Computed values

α-Ti in No. 194 by vdW-DF2 → mean atomic volume 18.1 Å^3/atom [expt.: volume 17.64 Å³/atom (diffraction)]
rock-salt YS by DFT (r2SCAN) → N(E) within ~0.2 eV of EF 0.437 states/eV per atom, mean Fermi velocity ⟨vF⟩ 9.140 10⁵ m/s, ħω_p (directional average) 6.886 eV, orientation-averaged ρλ product 9.954 10⁻¹⁶ Ω m²
Mg1 Pb2 S2 Se1 in No. 139 by DFT (PBEsol) → frequency of the lowest Γ-point optical mode (negative values denote imaginary frequencies) 36.60 cm-1
Br6 Ge1 Sn2 in No. 166 by r2SCAN+rVV10 → mass per unit volume 4.54 g cm⁻³, decomposition energy ΔEd (compound minus competing phases) 50 meV/atom, energy of cohesion 2.90 eV atom⁻¹
Li2 Rb3 Te7 Zn2 in No. 12 by r2SCAN+rVV10 → formation energy from the elements -0.83 eV atom⁻¹
Fe2 Ir1 in No. 141 by DFT (r2SCAN) → mean atomic volume 13.0 Å^3/atom
S1 Se1 Sn1, 2D sheet, bilayer, one layer rotated by 180°, Se directly above Se by HSEsol → calculated smallest direct gap 1.856 eV
Cd1 Fe2 V1 in No. 225 by DFT (LDA) → formation energy from the elements 0.23 eV atom⁻¹
Ag1 Ir2 W1 in No. 123 by DFT (PBEsol) → N(E) within ~0.2 eV of EF 0.788 states/eV per atom, mean Fermi velocity ⟨vF⟩ 5.258 10⁵ m/s, Voigt–Reuss–Hill shear modulus 109.6 GPa, Young's modulus (Voigt–Reuss–Hill average) 287.1 GPa, C11 460.9 GPa, C12 130.5 GPa
anatase (TiO2), under an applied pressure of 1.5 GPa by GFN1-xTB (tight binding) → mean atomic volume 10.1 Å^3/atom [expt.: TiO2 (I41/amd) at ambient pressure: volume 11.36 Å³/atom (diffraction)]
Os1 Re2 Si2 in No. 139 by r2SCAN with the coupling to phonons → γ (r2SCAN) 4.89 mJ/(mol K²)
Cu2 In1 Mn1 in No. 225 by DFT (r2SCAN) → mean atomic volume 14.7 Å^3/atom [expt.: volume 15.02 Å³/atom (diffraction)]
O6 Pb2 Ti1 Zr1 in No. 25, ε_biax = -0.5% in the (001) plane by DFT (PBEsol) → frequency of the lowest Γ-point optical mode (negative values denote imaginary frequencies) 41.49 cm-1
SbOF in Aem2 by the Bethe-Salpeter equation (on r2SCAN's bands) → BSE-calculated electron–hole binding energy of the lowest-lying spin-singlet exciton 0.644 eV, E(first bright exciton) − E(S1) 0.000 meV, total oscillator strength f_tot of the first bright exciton 0.24 per nm³, f_osc (first bright exciton, optimal polarization) 0.7 per nm³, singlet–triplet exchange splitting of the lowest exciton 481.3 meV
Rh1 Tc2 in No. 63 by DFT (r2SCAN) → formation energy from the elements -0.16 eV atom⁻¹
H6 Lu1 Na1 Os1 in No. 216 by r2SCAN+rVV10 → net magnetization 0.00 μB/atom
In2 Po2 Se1 in No. 9 by r2SCAN+rVV10 → mass per unit volume 6.82 g cm⁻³, energy of cohesion 2.96 eV atom⁻¹
Ga3 Ge3 Rb1 Te2 in No. 38 by DFT (r2SCAN) → Fermi velocity (RMS average) 5.48 10⁵ m/s, ratio of the second-smallest to the smallest plasma frequency 3.2
Tc1 Ti4 in No. 63 by r2SCAN with the coupling to phonons → γ (r2SCAN) 19.85 mJ/(mol K²)
Be2 Hf3 Ni4 Si2 in No. 71 by DFT (r2SCAN) → shear modulus 102 GPa, elastic modulus 257 GPa
Sr2BiNbO6 in Amm2 by r2SCAN+rVV10 → electron effective mass 0.83 mₑ
spinel HgAl2S4 by the RPA on the volume (on PBEsol's orbitals) → equilibrium volume V0 within the random phase approximation (RPA) 19.54 Å^3/atom [expt.: HgAl2S4 (I-4): volume 22.07 Å³/atom (diffraction)]
Ca1 O2 Zr1 in No. 194 by r2SCANh → mean atomic volume 12.5 Å^3/atom
SrGaGeH in P3m1, +0.5% biaxial strain in the (0001) plane by mBJ → calculated band gap 0.94 eV